Computed values

r²SCAN run on chalcopyrite silver aluminum sulfide finished: αV/3 at 300 K = 6.7 ppm/K, average linear thermal expansion coefficient between 300 and 1000 K = 7.6 ppm/K, full-QHA average linear expansion coefficient α at 300 K = 6.9 ppm/K, thermodynamic Gruneisen parameter (300 K) = 0.81, rate of pressure rise with temperature at constant volume at 300 K = 1.4 MPa/K, zero-point lattice expansion ΔV/V = 0.53 % of volume
r²SCAN run on Ni3Ga7 (Im-3m) finished: αV/3 at 300 K = 13.5 ppm/K, average linear thermal expansion coefficient between 300 and 1000 K = 14.0 ppm/K, full-QHA average linear expansion coefficient α at 300 K = 14.5 ppm/K, thermodynamic Gruneisen parameter (300 K) = 1.72, rate of pressure rise with temperature at constant volume at 300 K = 4.6 MPa/K, zero-point lattice expansion ΔV/V = 0.51 % of volume
r²SCAN run on L12 MnNi3 (Pm-3m) finished: αV/3 at 300 K = 11.3 ppm/K, average linear thermal expansion coefficient between 300 and 1000 K = 12.1 ppm/K, full-QHA average linear expansion coefficient α at 300 K = 12.0 ppm/K, electronic contribution to the thermal expansion coefficient = 0.1 ppm/K, thermodynamic Gruneisen parameter (300 K) = 1.82, rate of pressure rise with temperature at constant volume at 300 K = 6.2 MPa/K
r²SCAN run on Sc3SnB (Pm-3m) finished: αV/3 at 300 K = 9.0 ppm/K, average linear thermal expansion coefficient between 300 and 1000 K = 9.9 ppm/K, full-QHA average linear expansion coefficient α at 300 K = 9.4 ppm/K, thermodynamic Gruneisen parameter (300 K) = 1.30, rate of pressure rise with temperature at constant volume at 300 K = 2.3 MPa/K, zero-point lattice expansion ΔV/V = 0.51 % of volume
r²SCAN run on CaNiGe2 (Cmcm) finished: αV/3 at 300 K = 14.0 ppm/K, full-QHA average linear expansion coefficient α at 300 K = 15.0 ppm/K, electronic contribution to the thermal expansion coefficient = 0.2 ppm/K, thermodynamic Gruneisen parameter (300 K) = 1.58, rate of pressure rise with temperature at constant volume at 300 K = 3.4 MPa/K, zero-point lattice expansion ΔV/V = 0.55 % of volume
r²SCAN run on epsilon-cobalt monosilicide finished: αV/3 at 300 K = 8.7 ppm/K, average linear thermal expansion coefficient between 300 and 1000 K = 9.8 ppm/K, full-QHA average linear expansion coefficient α at 300 K = 9.0 ppm/K, electronic contribution to the thermal expansion coefficient = 0.1 ppm/K, thermodynamic Gruneisen parameter (300 K) = 1.86, rate of pressure rise with temperature at constant volume at 300 K = 6.2 MPa/K [lab value: linear thermal expansion coefficient = 9.8 10⁻⁶/K (300 K, dilatometry)]
r²SCAN run on Mn5Ge3 (P63/mcm) finished: αV/3 at 300 K = 18.7 ppm/K, full-QHA average linear expansion coefficient α at 300 K = 22.0 ppm/K, electronic contribution to the thermal expansion coefficient = 0.3 ppm/K, thermodynamic Gruneisen parameter (300 K) = 1.93, rate of pressure rise with temperature at constant volume at 300 K = 5.3 MPa/K, zero-point lattice expansion ΔV/V = 0.76 % of volume
r²SCAN run on Heusler Ni2HfGa finished: αV/3 at 300 K = 12.2 ppm/K, average linear thermal expansion coefficient between 300 and 1000 K = 12.6 ppm/K, full-QHA average linear expansion coefficient α at 300 K = 13.1 ppm/K, electronic contribution to the thermal expansion coefficient = 0.1 ppm/K, thermodynamic Gruneisen parameter (300 K) = 2.15, rate of pressure rise with temperature at constant volume at 300 K = 6.3 MPa/K